Values from experiment

When TiCu2Te3 (C2/m, 24 atoms per cell, diffraction) is measured, the unit cell volume is 551.4 Å³.
When NdH3CSO7 (P41, 52 atoms per cell, 293 K, diffraction) is measured, the unit cell volume is 568.1 Å³.